- Rb3MgNp3S8 (C2/m): r2SCAN+rVV10 energy above hull 28 meV/atom, cohesive energy 4.70 eV/atom, states at Fermi level 0.22 per eV per atom, unenhanced Sommerfeld coefficient 7.7 mJ/(mol K²), density 4.84 g/cm³, formation energy with spin-orbit coupling -1.766 eV/atom
- Ca$_{3}$NiGe$_{3}$ (C2/m): DFT (r2SCAN) energy above hull 9 meV/atom, cohesive energy 3.89 eV/atom, states at Fermi level 0.35 per eV per atom, unenhanced Sommerfeld coefficient 5.81 mJ/(mol K²), density 4.33 g/cm³
- Pt2AuGa2 (P4/mbm): DFT (r2SCAN) energy above hull 69 meV/atom, cohesive energy 4.59 eV/atom, states at Fermi level 0.21 per eV per atom, unenhanced Sommerfeld coefficient 2.45 mJ/(mol K²), density 15.36 g/cm³, formation energy with spin-orbit coupling -0.471 eV/atom
- ScPdGe (Pnma): DFT (r2SCAN) energy above hull 15 meV/atom, cohesive energy 4.96 eV/atom, states at Fermi level 0.55 per eV per atom, unenhanced Sommerfeld coefficient 3.87 mJ/(mol K²), density 7.20 g/cm³; vs experimental value: ScPdGe (P-62m): Sommerfeld coefficient = 6.39 mJ/(mol K²) (from 1 to 5 K, from the heat capacity, on a polycrystal)
- Sc$_{6}$SeS$_{5}$ (C2/m): DFT (r2SCAN) energy above hull 31 meV/atom, cohesive energy 5.51 eV/atom, states at Fermi level 0.47 per eV per atom, unenhanced Sommerfeld coefficient 13.2 mJ/(mol K²), density 3.88 g/cm³
- BaAu10Al2 (Fmmm): DFT (r2SCAN) energy above hull 18 meV/atom, cohesive energy 3.71 eV/atom, states at Fermi level 0.23 per eV per atom, unenhanced Sommerfeld coefficient 7.2 mJ/(mol K²), density 14.23 g/cm³, formation energy with spin-orbit coupling -0.369 eV/atom
- LaCuSi (P63/mmc): DFT (r2SCAN) energy above hull 0.0 meV/atom, cohesive energy 4.83 eV/atom, states at Fermi level 0.29 per eV per atom, unenhanced Sommerfeld coefficient 2.07 mJ/(mol K²), density 5.93 g/cm³
- Y$_{2}$Pd$_{3}$Ag$_{2}$ (C2/m): DFT (r2SCAN) energy above hull 57 meV/atom, cohesive energy 4.38 eV/atom, states at Fermi level 0.35 per eV per atom, unenhanced Sommerfeld coefficient 5.81 mJ/(mol K²), density 8.92 g/cm³
- Ta$_{3}$NbRu$_{2}$ (Cmmm): DFT (r2SCAN) energy above hull 0.0 meV/atom, cohesive energy 7.51 eV/atom, states at Fermi level 0.36 per eV per atom, unenhanced Sommerfeld coefficient 5.10 mJ/(mol K²), density 14.22 g/cm³, formation energy with spin-orbit coupling -0.374 eV/atom
- TiMoGa$_{6}$ (P4/mmm): DFT (r2SCAN) energy above hull 35 meV/atom, cohesive energy 3.67 eV/atom, states at Fermi level 0.38 per eV per atom, unenhanced Sommerfeld coefficient 7.28 mJ/(mol K²), density 7.73 g/cm³
- ScTiCo2 (Fm-3m): DFT (r2SCAN) energy above hull 33 meV/atom, cohesive energy 4.88 eV/atom, states at Fermi level 0.36 per eV per atom, unenhanced Sommerfeld coefficient 3.40 mJ/(mol K²), density 6.10 g/cm³
- Cm3AsS2 (Immm): DFT (r2SCAN) energy above hull 0.0 meV/atom, cohesive energy 5.34 eV/atom, states at Fermi level 0.44 per eV per atom, unenhanced Sommerfeld coefficient 1.25 ×10⁻⁴ k_B/K per atom, density 10.3 g/cm³, net moment 0.00 μB per formula unit
- Pr$_{3}$Rh$_{4}$Pb$_{13}$ (Pm$\bar{3}$n): DFT (r2SCAN) (remark: 4f levels left out) energy above hull 0.0 meV/atom, states at Fermi level 0.36 per eV per atom, unenhanced Sommerfeld coefficient 17.0 mJ/(mol K²), density 11.42 g/cm³, formation energy with spin-orbit coupling -0.390 eV/atom
- Sr$_{2}$Pt$_{4}$Ga$_{3}$Sn (P$\bar{4}$m2): DFT (r2SCAN) energy above hull 11 meV/atom, cohesive energy 4.72 eV/atom, states at Fermi level 0.45 per eV per atom, unenhanced Sommerfeld coefficient 10.7 mJ/(mol K²), density 10.35 g/cm³, formation energy with spin-orbit coupling -0.878 eV/atom
- La$_{3}$CoGe (P2$_{1}$/m): DFT (r2SCAN) energy above hull 105 meV/atom, cohesive energy 4.47 eV/atom, states at Fermi level 0.88 per eV per atom, unenhanced Sommerfeld coefficient 10.35 mJ/(mol K²), density 6.75 g/cm³
- CoPd$_{2}$Te$_{6}$ (C2/m): r2SCAN+rVV10 energy above hull 11 meV/atom, cohesive energy 3.50 eV/atom, states at Fermi level 0.33 per eV per atom, unenhanced Sommerfeld coefficient 7.11 mJ/(mol K²), density 8.02 g/cm³, formation energy with spin-orbit coupling -0.286 eV/atom